First-principles data

Calculations on tetragonal pentamolybdenum trisilicide [I4/mcm, tetragonal] with vdW-DF2 yield a formation enthalpy of -0.14 eV/atom. Experiment gives it a formation enthalpy of -280.3 kJ/mol.

With r²SCAN+rVV10, we obtain for GaSbO3 [R-3] an average on-site force constant of Ga of 292 N/m, an average on-site force constant of Sb of 343 N/m and an average on-site force constant of O of 226 N/m.

With DFT (r2SCAN), we obtain for RbPbCuF6 [Imma] an E above hull of 49 meV/atom, a cohesive energy Ec of 3.73 eV/atom, a mass density of 5.22 g/cc and a ΔEf with SOC of -2.270 eV/atom.

With r²SCAN+U, we obtain for the (011) surface of LuV2O6 [P-1] (ending in O over O, O and V) a shift of the outer O atoms toward the vacuum, relative to the slab midplane of 0.13 angstrom.

With DFT (r2SCAN), we obtain for Al2In2C [R-3m, rhombohedral] a magnetization M of 0.00 μB per atom.

With DFT-PBEsol, we obtain for TaAl2C3 [P-3m1, trigonal] a volume per atom of 10.2 A^3/atom.

Calculations on Tb_At in GeAt4O12 [P-1, triclinic] (on the 2i (0.01, 0.72, 0.33) site) with hybrid DFT (HSE06) (remark: further charges may be stable; 4f levels left out) yield a (0/2-) CTL above the VBM of 1.45 eV and a (0/2-) CTL below the CBM of 1.85 eV.

With DFT (r2SCAN), we obtain for MgGa2S4 [I-4] a C11 of 63.5 GPa, a C12 of 28.4 GPa, a C13 of 37.7 GPa, a C33 of 62.8 GPa, a C44 of 37.3 GPa and a C66 of 30.7 GPa.

Calculations on CaGeSe2 [P21/m, monoclinic] with r²SCAN+rVV10 yield a modulus of the germanium nuclear quadrupole coupling e²Qq/h of 28.3 MHz and a highest zero-field quadrupole resonance frequency of the Ge nuclei of 4.68 MHz.

With DFT-PBEsol, we obtain for ordered Hf1.5Zr1.5GaO [Cm, monoclinic] a density of states N(E) averaged over approximately EF ± 0.4 eV of 0.540 states/eV per atom and a ΔE_mix vs. Cmcm Zr3GaO and Cmcm Hf3GaO of 2.374 meV/atom.

With r²SCAN with HSE06 band edges, we obtain for Al_Ge in Ca2Ge7O16 [P-4b2, tetragonal] (4g (0.37, 0.87, 0)) a PL FWHM (300 K, electron capture, initial charge 0) of 0.73 eV.

Calculations on a 2D slab of MoZrSe4 [Cm, monoclinic] (2 monolayers) with rVV10 (remark: doubtful) yield a valence band maximum below the vacuum level of 5.87 eV.

With DFT (r2SCAN), we obtain for a zinc diphosphide(1 1 0) slab [Pna21, orthorhombic] (top layer Zn, then ZnP2) an occupied surface-state energy relative to the VBM of 0.15 eV and an isotropic surface stress f (tensile positive) of 0.0 N/m.

Calculations on MoGdBa2O6 [C2/m, monoclinic] with r²SCAN+U yield a phonon cutoff frequency of 788 1/cm, an average phonon frequency of 269 1/cm, a Debye temperature from the mean phonon frequency of 517 K, a widest phononic band gap of 76 1/cm, an E_ZPE of 50.1 meV/atom and a heat capacity per unit mass at constant volume and 298 K of 0.337 J/g·K.

Calculations on RbGe2SbCl8 [P-1, triclinic] with r²SCAN+rVV10 yield an average Bader volume of Rb of 27.2 Å³, an average Bader volume of Ge of 21.0 Å³, an average Bader volume of Sb of 18.6 Å³ and an average Bader volume of Cl of 31.3 Å³.

Calculations on Pt8RhLa3 [R-3m, rhombohedral] with DFT (r2SCAN) yield an absorption cross section per unit volume of a small sphere in water from 400 to 700 nm of 13 μm²/μm³ and an absorption cross section per unit volume of a small sphere in water from 700 to 1350 nm of 4.0 μm²/μm³.

Calculations on Cu4MgSi2 [R-3m, rhombohedral] with DFT (r2SCAN) yield an ε′(633 nm) of -0.80 and an ε″(633 nm) of 16.

With r²SCAN+rVV10, we obtain for TlNpSe2Cl [P21/m] a CBM effective mass of 8.40 m_e.

With r²SCAN+SOC, we obtain for neutral N_i in Mo2WTaN4 [C2, monoclinic] (24-atom supercell, referenced to the pure elements) a formation energy of 2.78 eV.

With SOGGA, we obtain for In2Zn6N [Fm-3m, cubic] (remark: doubtful: the k-mesh, or the interpolation on it, may be too coarse) a density of states N(E) averaged over approximately EF ± 0.2 eV of 0.231 states/eV per atom.

With r²SCAN+rVV10 with HSE06 band edges, we obtain for Al_Sn in SnCdAg2S4 [Pc, monoclinic] (remark: further charges may be stable) a number of unpaired electrons (q = 0) of 1 and a number of unpaired electrons (q = -1) of 0.00.

With DFT (LDA), we obtain for Pb_Ge in AlCoGe [P4/nmm, tetragonal] (1-in-8 replacement) a density of states N(E) averaged over approximately EF ± 0.4 eV of 0.542 states/eV per atom, a spin polarization ratio near the Fermi energy of 3.10 %, a net μ_spin per cell of 3.043 μ_B and a highest spin moment of any atom of 0.401 μ_B.

With r²SCAN + spin-orbit coupling, we obtain for TlNa3As2 [Ibam, orthorhombic] a hole-band spin splitting of 0.00 meV, a valence-band linear Rashba/Dresselhaus spin-splitting coefficient of 0.00 eV Å, a conduction-band spin splitting of 0.00 meV and a conduction-band spin-splitting coefficient α of 0.00 eV Å.

With hybrid DFT (HSE06), we obtain for the Zn_In-Si_In complex in indium phosphide a pairing energy for Si_In[+] + Zn_In[-] → (Si_In-Zn_In)[0] (energy cost of separating the pair) of 0.28 eV.

With DFT (r2SCAN), we obtain for a SnFe8(1 0 1) slab [I4/mmm, tetragonal] (slab thickness = 12.9 Å) a specific surface energy of 2.06 J m⁻².

Calculations on Pd2BiBa3O9 [C2/c, monoclinic] with DFT (r2SCAN) yield an average QTAIM charge of Ba of 1.62 e, an average QTAIM charge of Bi of 2.37 e, an average QTAIM charge of Pd of 1.41 e and an average QTAIM charge of O of -1.11 e.

With DFT (r2SCAN), we obtain for iron monoaluminide [Pm-3m, cubic] (nonmagnetic calculation) a formation enthalpy of -0.07 eV/atom. In experiments on FeAl (Pm-3m), the formation enthalpy is -50 kJ/mol (thermochemical measurement).

With r²SCAN+U+rVV10, we obtain for ScCoTlCl6 [C2, monoclinic] a zz component of the Sc electric-field-gradient tensor in its principal axis system of -0.10 ×10²¹ V/m², an EFG asymmetry (Sc) of 0.53, a modulus of the scandium nuclear quadrupole coupling e²Qq/h of 0.532 MHz and a highest zero-field quadrupole resonance frequency of the Sc nuclei of 0.111 MHz.

With DFT (r2SCAN), we obtain for Al3CuSc2 [R-3m, rhombohedral] an absorption cross section per unit volume of a small sphere in water from 400 to 700 nm of 19 μm²/μm³ and an absorption cross section per unit volume of a small sphere in water from 700 to 1350 nm of 6.1 μm²/μm³.

With r²SCAN+rVV10, we obtain for Tl2HgBe2Cl6 [P-1] a shortest Be–Cl bond length of 1.97 angstrom, a shortest Tl–Cl bond length of 3.12 angstrom and a shortest Tl–Hg bond length of 3.33 angstrom.

Calculations on CrV5 [Cmmm, orthorhombic] with DFT (r2SCAN) yield an absorption cross section per unit volume of a small sphere in water from 400 to 700 nm of 10 μm²/μm³ and an absorption cross section per unit volume of a small sphere in water from 700 to 1350 nm of 5.3 μm²/μm³.

Calculations on half-Heusler TiFeTe (for T = 600 K) with DFT (r2SCAN) yield a 50% thermal conductivity accumulation frequency at 100 nm grain size of 111 1/cm and a 90% thermal conductivity accumulation frequency at 100 nm grain size of 254 1/cm.